Simulation summary

LiBaH3 (Pm-3m); r²SCAN; calculated least direct gap: 3.17 eV
SnK₂As₂S₆ (P3̄); r²SCAN+rVV10; calculated least direct gap: 1.71 eV; calculated band gap with spin-orbit coupling: 1.42 eV; vs lab value: optical gap = 1.89 eV (at an unstated temperature, by diffuse reflectance, on a powder)